Simulation summary

With PBE0@PBE, we obtain for ordered ZrSe₁.₅S₀.₅ [No. 8] a computed bandgap energy of 1.52 eV.
Calculations on the rock-salt KI(210) surface with r2SCAN+rVV10 yield a surface energy per unit area of 0.23 J/m^2. When KI (Fm-3m) is measured, the surface energy is 0.139 J/m² ((001) face, extrapolated to 0 K, cleavage or contact angle).
With PET-OMat-S (machine-learned potential), we obtain for 2H-AgAlO₂ a cell volume per atom of 11.4 A^3/atom. In experiments on it, the volume is 11.09 Å³/atom (diffraction).
Calculations on Na3AlP2 [Ibam] with r2SCAN+rVV10 yield a mass density of 1.99 g/cc, an energy relative to competing phases of -62 meV/atom and a cohesive energy of the solid of 3.01 eV atom⁻¹. As measured, Na3AlP2 (Ibam) has a density of 1.94 g/cm³ (orthorhombic, X-ray density).
With r2SCAN+rVV10, we obtain for Tl₂MoO₄ [No. 5] an E_f of -1.68 eV atom⁻¹.
Calculations on KAcSiS₄ [No. 11] with HSEsol yield a computed smallest direct gap of 3.71 eV, a mass density of 3.79 g/cc and an energy relative to competing phases of -39 meV/atom.
With PBE, we obtain for Nb₂Mn₃Ga [No. 194] a cell volume per atom of 13.9 A^3/atom.
Calculations on AgAl₃As₂Se₂ [No. 115] with r2SCAN yield an E_f of -0.67 eV atom⁻¹.